CuBO2 in I-42d, No. 122 by r2SCAN meta-GGA -> bulk modulus 226 GPa
Hf3Te4 in C2/m, No. 12 by r2SCAN+rVV10 -> bulk modulus 71 GPa
OsTe2 in Pa-3 by r2SCAN meta-GGA -> bulk modulus 140 GPa
Pb2PdBr6 in P2_1/c, No. 14 by r2SCAN+rVV10 -> bulk modulus 28 GPa
A15 Nb3Te by DFT (PBEsol) -> bulk modulus 186 GPa
C4H8CdO6 in P2_1/c, No. 14 by r2SCAN+rVV10 -> bulk modulus 25 GPa
La2PtGe2 in C2/m, No. 12 by r2SCAN meta-GGA -> bulk modulus 78 GPa
Cu5SnGe in P4/mmm, No. 123 by r2SCAN meta-GGA -> bulk modulus 121 GPa
SrMgAl3 in I-4m2, No. 119 by HSE12 -> bulk modulus 52 GPa
NiWO4 in P21/c by r2SCAN+U -> bulk modulus 190 GPa; vs experiment: NiWO4 (monoclinic wolframite, P2/c): bulk modulus 137 GPa (powder, high-pressure synchrotron XRD)
K2Co3V2O8(OH)2 in C2/m by r2SCAN+U -> bulk modulus 70 GPa
Nb2Mn3Pd in P63/mmc by PET-OMat-S (machine-learned potential) -> bulk modulus 186 GPa
C8H6N2O4 in C2221 by r2SCAN+rVV10 -> bulk modulus 17 GPa
AgIrF6 in R-3, No. 148 by r2SCAN meta-GGA -> bulk modulus 20 GPa
Ba5Tm8Zn4O21 in I4/m, No. 87 by r2SCAN meta-GGA -> bulk modulus 139 GPa
Ni3Cu in P-6m2, No. 187 by r2SCAN meta-GGA -> bulk modulus 197 GPa
SrBiO3 in R3, No. 146 by r2SCAN meta-GGA -> bulk modulus 95 GPa
Sc4NiCu3 in P4/mmm, No. 123 by r2SCAN meta-GGA -> bulk modulus 101 GPa
CsBaP in Pnma, No. 62 by r2SCAN meta-GGA -> bulk modulus 22 GPa
C6H8N10 in P2_1/c, No. 14 by r2SCAN+rVV10 -> bulk modulus 18 GPa
LaAu2ZnGa2 in P-3m1, No. 164 by DFT (PBEsol) -> bulk modulus 97 GPa
YMgAgAu in F-43m, No. 216 by r2SCAN meta-GGA -> bulk modulus 83 GPa
MgMnTeO6 in P-31c, No. 163 by r2SCAN+U -> bulk modulus 136 GPa
BaNi6B4 in P-3m1 by r2SCAN meta-GGA -> bulk modulus 160 GPa
NaTaN2 in I-42d, No. 122 by DFT (PBEsol) -> bulk modulus 69 GPa
ScCuSO in R3m, No. 160 by MACE-MPA-0 (machine-learned potential) -> bulk modulus 90 GPa
Fe2Al2SiTe2 in P-3m1 by r2SCAN meta-GGA -> bulk modulus 35 GPa
TiW2Co in Fm-3m, No. 225 by DFT (PBEsol) -> bulk modulus 240 GPa
YIn2AlN4 in Pm by DFT (PBEsol) -> bulk modulus 141 GPa
calcite-type GaBO3 by r2SCAN meta-GGA -> bulk modulus 215 GPa
NaGdCoWO6 in P2_1, No. 4 by r2SCAN+U -> bulk modulus 143 GPa
Li11Nb12O36 in P1 by r2SCAN meta-GGA -> bulk modulus 111 GPa